First-principles data

| Crystal | Symmetry | Case | Functional | Remark | Result | lab value |
|---|---|---|---|---|---|---|
| luzonite-type Ga3InP4 | - | - | DFT-LDA | - | mean atomic volume 20.8 Å^3/atom | - |
| WP | P63/mmc | - | DFT (PBEsol) | - | density of states within about 0.2 eV of the Fermi energy 0.370 states/eV per atom; average v_F 7.084 10⁵ m/s; direction-averaged ω_p 6.083 eV; Drude plasma frequency for light polarized in the basal plane 5.410 eV; Drude plasma energy ħω_p along the c axis 7.244 eV; (ρλ)_avg over directions 10.16 10⁻¹⁶ Ω m² | - |
| Li2O | Fm-3m | - | DFT (PBEsol) | - | length of lattice vector a 4.582 Å; crystal density 2.063 g/cm³; average nearest-neighbor distance ⟨d_NN⟩ 1.984 Å; shortest Li–X distance (X in the first shell) 1.984 Å; longest Li–X distance (X = first-shell neighbor) 1.984 Å | a = 4.611 Å (anti-fluorite, 298 K), density = 2013 kg/m³ (298 K) |
| YGaN2 | I-42d | - | DFT-LDA | doubtful: the cell is unstable against strain in DFT | stiffness matrix element C11 397.5 GPa; stiffness matrix element C12 135.8 GPa; stiffness matrix element C13 115.0 GPa; stiffness matrix element C33 115.5 GPa; stiffness matrix element C44 59.31 GPa | - |
| MgY | Pm-3m | - | PET-OMAD, quasi-harmonic to first order, on a structure that the potential relaxed and DFT didn't | - | direction-averaged linear CTE at room temperature (MLIP) 15.9 ×10⁻⁶ K⁻¹; linear thermal expansivity α averaged over 300–1000 K with a machine-learned force field 16.4 ×10⁻⁶ K⁻¹; Grüneisen γ (300 K, ML potential) 1.29; thermal pressure coefficient at room temperature from a machine-learning potential 1.91 MPa/K; α_a(300 K) from a machine-learned interatomic potential 15.9 ×10⁻⁶ K⁻¹; linear thermal expansion coefficient along the b axis at room temperature from a machine-learned potential 15.9 ×10⁻⁶ K⁻¹ | - |
| LiScO2 | I41/amd | - | rev-vdW-DF2 | - | mean atomic volume 10.2 Å^3/atom | - |
| La2H3Se | P-3m1 | compare: mixture | PBEsol against the same mixture | - | PBEsol energy relative to the mixture of competing phases 35 meV/atom | - |
| LaCuSb2 | P4/nmm | wavelength: 633, thickness: 10 | r²SCAN+rVV10, for the best-conducting or the mean polarisation | - | lowest plasmon excitation energy (polarization-averaged or polarized along the best-conducting direction) 14.49 eV | - |
| HgSrSiS4 | Ama2 | - | hybrid DFT (HSE06) | - | computed min. direct gap 3.34 eV | - |
| MoTa5B4 | Pmmm | - | DFT (PBE) | - | crystal density 13.80 g/cm³; energy relative to the most stable decomposition products 30 meV/atom; E_coh 7.86 eV atom⁻¹; total density of states (TDOS) at E_F 0.23 per eV per atom | - |
| LaYS3 | Pnma | - | hybrid DFT (HSE06) | - | computed min. direct gap 1.60 eV | LaYS3 (P21/m): band gap = 2.0 eV (at an unstated temperature) |
| PdCu | Pm-3m | in the unit cell of BePd | DFT (PBEsol) | - | room-temperature resistivity 2.7 uOhm cm | - |
| perovskite MgKF3 | - | - | DFT (PBEsol) | - | mean atomic volume 12.7 Å^3/atom | volume = 12.67 Å³/atom (diffraction) |
| rhombohedral Sb2Se3 | - | 2D slab, number of layers: 2 | SevenNet-0+D3(BJ) (machine-learned potential) | - | cleavage energy 0.43 J m⁻² | - |
| Rb2O | I41/amd | - | r²SCAN+rVV10 | - | magnetic moment 0.00 μB/atom | - |
| Sn2Zn3MgSi2N8 | C2 | - | DFT (PBE) | - | hole effective mass (harmonic mean over directions) 1.181 m₀ | - |